In2PAs (R-3m, rhombohedral) | GFN1-xTB (tight binding) | modulus of rigidity (Hill average): 40.80 GPa | Young's modulus (Voigt–Reuss–Hill average): 107.2 GPa | c11: 155.4 GPa | c12: 48.52 GPa | c13: 85.34 GPa | c33: 112.5 GPa
CsAu (Pm-3m) | DFT-LDA | modulus of rigidity (Hill average): 9.20 GPa | Young's modulus (Voigt–Reuss–Hill average): 24.11 GPa | c11: 27.25 GPa | c12: 18.21 GPa | c44: 14.75 GPa
half-Heusler PtLuSb | DFT (PBEsol) | modulus of rigidity (Hill average): 54.20 GPa | Young's modulus (Voigt–Reuss–Hill average): 140.5 GPa | c11: 179.8 GPa | c12: 82.35 GPa | c44: 58.18 GPa | maximum zone-centre vibrational frequency of the computational cell: 175.4 cm^-1
ZnCd2Se3 (I-4m2, tetragonal) | DFT (PBEsol) | modulus of rigidity (Hill average): 18.49 GPa | Young's modulus (Voigt–Reuss–Hill average): 49.97 GPa | c11: 85.60 GPa | c12: 32.45 GPa | c13: 48.92 GPa
half-Heusler NbCoSb (F-43m) | PET-OMAD-S (machine-learned potential) | modulus of rigidity (Hill average): 47.09 GPa | Young's modulus (Voigt–Reuss–Hill average): 128.2 GPa | c11: 245.3 GPa | c12: 108.7 GPa | c44: 36.58 GPa | ν (Hill average): 0.361
GeSi3 (P-4m2) | DFT (PBEsol) | modulus of rigidity (Hill average): 59.24 GPa | Young's modulus (Voigt–Reuss–Hill average): 145.0 GPa | c11: 174.7 GPa | c12: 30.89 GPa | c13: 57.71 GPa
rock-salt PbTe | PET-OMAD-S (machine-learned potential) | modulus of rigidity (Hill average): 19.86 GPa | Young's modulus (Voigt–Reuss–Hill average): 51.02 GPa | ν (Hill average): 0.284 | polycrystalline longitudinal sound velocity: 2.814 km/s | polycrystalline transverse sound velocity: 1.545 km/s | θ_D^el: 159.2 K; vs experimental value: shear modulus = 21.1 GPa (300 K, from measured sound speeds, ultrasonic pulse-echo), Young's modulus = 56 GPa (cubic, 293 K, polycrystal average from single-crystal data), Poisson's ratio = 0.28 (rock salt, ultrasonic sound velocity), longitudinal speed of sound = 2900 m/s, or 2.9 km/s (NaCl type), transverse speed of sound = 1610 m/s (300 K, ultrasonic pulse-echo), Debye temperature = 130 K (calorimetric, average over 20-260 K)
Sc4Ni3PdSb4 (P-43m) | DFT (PBEsol) | modulus of rigidity (Hill average): 65.18 GPa | Young's modulus (Voigt–Reuss–Hill average): 164.1 GPa | maximum zone-centre vibrational frequency of the computational cell: 262.8 cm^-1 | energy of mixing ΔE_mix (reference states: ScNiSb and ScPdSb, both in space group F-43m): 8.394 meV/atom | ν (Hill average): 0.259 | polycrystalline longitudinal sound velocity: 5.380 km/s
NbP (I4_1md, tetragonal) | PET-MAD-S 1.6 (machine-learned potential) | modulus of rigidity (Hill average): 97.83 GPa | Young's modulus (Voigt–Reuss–Hill average): 246.0 GPa | c11: 290.4 GPa | c12: 124.1 GPa | c13: 114.6 GPa | c33: 240.5 GPa; vs experimental value: C11 = 350 GPa (tetragonal non-centrosymmetric, single crystal, 77 K, ultrasound pulse-echo), C33 = 280 GPa (tetragonal, 1.8 K, ultrasound pulse-echo with density)
B4P3N (Cm, monoclinic) | DFT (PBEsol) | modulus of rigidity (Hill average): 160.6 GPa | Young's modulus (Voigt–Reuss–Hill average): 376.2 GPa | maximum zone-centre vibrational frequency of the computational cell: 905.8 cm^-1 | energy of mixing ΔE_mix (reference states: BN and BP, both in space group P63mc): 353.4 meV/atom | ν (Hill average): 0.171 | hardness (Vickers, empirical estimate): 24.25 GPa
ScNaSe2 (R-3m, rhombohedral) | PET-OMAD-S (machine-learned potential) | modulus of rigidity (Hill average): 27.56 GPa | Young's modulus (Voigt–Reuss–Hill average): 68.66 GPa | c11: 92.11 GPa | c12: 26.01 GPa | c13: 25.49 GPa | c33: 69.95 GPa
AlN | DFT (PBEsol) | modulus of rigidity (Hill average): 119.3 GPa | Young's modulus (Voigt–Reuss–Hill average): 299.0 GPa | c11: 379.9 GPa | c12: 137.2 GPa | c13: 107.2 GPa; vs experimental value: shear modulus = 126 GPa (ceramic, hot-pressed), Young's modulus = 320 GPa (ceramic, 170 W/m/K grade substrate), C11 = 411 GPa (wurtzite, single crystal, Brillouin scattering), C12 = 148.5 GPa (single crystal, ultrasonic pulse-echo), C13 = 99 GPa (wurtzite, 298 K)
PdCoSi (F-43m, cubic) | PET-OMat-S (machine-learned potential) | modulus of rigidity (Hill average): 56.70 GPa | Young's modulus (Voigt–Reuss–Hill average): 152.9 GPa | c11: 295.6 GPa | c12: 103.9 GPa | c44: 39.33 GPa | ν (Hill average): 0.348
CaGeSi (R3m, rhombohedral) | MACE-MPA-0 (machine-learned potential) | modulus of rigidity (Hill average): 40.80 GPa | Young's modulus (Voigt–Reuss–Hill average): 101.2 GPa | c11: 114.8 GPa | c12: 39.87 GPa | c13: 32.74 GPa | c33: 146.4 GPa
Al4AsP3 (P-43m) | PET-OMat-S (machine-learned potential) | modulus of rigidity (Hill average): 45.09 GPa | Young's modulus (Voigt–Reuss–Hill average): 113.6 GPa | maximum zone-centre vibrational frequency of the computational cell: 415.6 cm^-1 | energy of mixing ΔE_mix (reference states: AlP and AlAs, both in space group F-43m): 4.913 meV/atom | ν (Hill average): 0.260 | hardness (Vickers, empirical estimate): 6.808 GPa
K4H3Br (Pm-3m, cubic) | DFT (PBE) | modulus of rigidity (Hill average): 9.03 GPa | Young's modulus (Voigt–Reuss–Hill average): 22.20 GPa | maximum zone-centre vibrational frequency of the computational cell: 486.5 cm^-1 | energy of mixing ΔE_mix (reference states: KBr and KH, both in space group Fm-3m): 67.24 meV/atom | ν (Hill average): 0.229 | polycrystalline longitudinal sound velocity: 3.888 km/s
Al2PAs (P3m1, trigonal), +2.4% biaxial strain in the (0001) plane | DFT (PBEsol) | modulus of rigidity (Hill average): 40.46 GPa | Young's modulus (Voigt–Reuss–Hill average): 101.2 GPa | c11: 124.5 GPa | c12: 42.90 GPa | c13: 32.60 GPa
ScLa3As4 (Pm-3m, cubic) | DFT (PBEsol) | modulus of rigidity (Hill average): 42.70 GPa | Young's modulus (Voigt–Reuss–Hill average): 107.2 GPa | maximum zone-centre vibrational frequency of the computational cell: 181.0 cm^-1 | energy of mixing ΔE_mix (reference states: ScAs and LaAs, both in space group Fm-3m): 108.7 meV/atom | ν (Hill average): 0.255 | polycrystalline longitudinal sound velocity: 4.681 km/s
Al2Mo3Ti3 (R32, rhombohedral) | PET-OMat-S (machine-learned potential) | modulus of rigidity (Hill average): 61.74 GPa | Young's modulus (Voigt–Reuss–Hill average): 162.8 GPa | c11: 229.4 GPa | c12: 106.3 GPa | c13: 113.6 GPa | c33: 217.9 GPa
Al2CuCo (Fm-3m, cubic) | PET-OMat-S (machine-learned potential) | modulus of rigidity (Hill average): 61.29 GPa | Young's modulus (Voigt–Reuss–Hill average): 161.2 GPa | c11: 180.0 GPa | c12: 127.4 GPa | c44: 106.8 GPa | ν (Hill average): 0.315
B20 CoSi, at 3 GPa | PET-OMAD-S (machine-learned potential) | modulus of rigidity (Hill average): 125.1 GPa | Young's modulus (Voigt–Reuss–Hill average): 319.6 GPa | c11: 402.8 GPa | c12: 158.1 GPa | c44: 126.9 GPa | ν (Hill average): 0.278; vs experimental value: CoSi (P213) at ambient pressure: C11 = 345.3 GPa (single crystal, 300 K), C12 = 133.2 GPa (single crystal, 6.5 K, sound velocities), C44 = 118.5 GPa (single crystal, 6.5 K, sound velocities)
Ge3Si (P-4m2), +4.5% uniaxial strain along [001] | DFT (PBEsol) | modulus of rigidity (Hill average): 51.36 GPa | Young's modulus (Voigt–Reuss–Hill average): 122.8 GPa | c11: 151.7 GPa | c12: 15.22 GPa | c13: 35.90 GPa | c33: 127.5 GPa
Mg2SiSe4 (Fd-3m, cubic) | DFT (PBEsol) | modulus of rigidity (Hill average): 29.53 GPa | Young's modulus (Voigt–Reuss–Hill average): 76.84 GPa | c11: 94.43 GPa | c12: 49.38 GPa | c44: 35.39 GPa | ν (Hill average): 0.301
Mo2WNb (Cmmm, orthorhombic) | PET-OMat-S (machine-learned potential) | modulus of rigidity (Hill average): 97.13 GPa | Young's modulus (Voigt–Reuss–Hill average): 256.9 GPa | ν (Hill average): 0.323 | polycrystalline longitudinal sound velocity: 5.599 km/s | polycrystalline transverse sound velocity: 2.866 km/s | θ_D^el: 375.8 K